Calculated properties

According to RPBE, rhombohedral KNbO3 (R3m) has an average electron effective mass of 1.37 m0.

At the PBEsol, quasi-harmonic to first order level, AgZn3 (P63/mmc) shows a direction-averaged linear CTE at 300 K from PBEsol of 22.3 ×10⁻⁶ K⁻¹ and a mode-averaged Grüneisen parameter at 300 K calculated with the PBEsol functional of 2.48.

According to PBEsol, w-BN ([11-20], [0001] shear strain component = +1.5%) has a lowest optical-branch frequency at the BZ center (negative for an imaginary mode) of 468.0 1/cm, a lattice thermal conductivity at 300 K, averaged over x, y and z of 711.1 W/(m·K), an in-plane (⊥ c) lattice thermal conductivity at 300 K of 725.6 W/(m·K), a lattice thermal conductivity κL along c at 300 K of 682.0 W/(m·K) and a lattice thermal conductivity (κxx + κyy + κzz)/3 at 300 K with one isotope per element of 1318 W/(m·K). As measured, unstrained BN (F-43m) has a thermal conductivity of 760 W/(m K) (300 K). As measured, unstrained BN (hexagonal (α-BN), P63/mmc) has a thermal conductivity of 2.9 W/(m K) (along c). As measured, unstrained BN (hexagonal, P63/mmc) has a thermal conductivity of 400 W/(m K) (in the basal plane, 298 K, bulk, approximate).

At the PBE level, SnAlO2N (Cc, #9) shows a mass per unit volume of 5.88 g/cm^3, a decomposition energy ΔEd (compound minus competing phases) of 273 meV/atom and a cohesive energy per atom of 5.09 eV/atom.

According to HSE06, Fe4PaP12 (Im-3, #204) has a calculated direct band gap of 1.29 eV.

At the HSE06 level, CsAsSe2 (Cm, #8) shows a calculated direct band gap of 2.40 eV and a mass per unit volume of 3.30 g/cm^3.

At the r2SCAN+rVV10 level, Mn2Cs3GeCl9 (Amm2, #38) shows a total magnetic moment per atom of 0.00 μB per atom.

At the r2SCAN+U+rVV10 level, NbMnI6 (R3, #146) shows a mass per unit volume of 5.14 g/cm^3, a decomposition energy ΔEd (compound minus competing phases) of 25 meV/atom and a DOS at the Fermi level of 0.15 per eV per atom.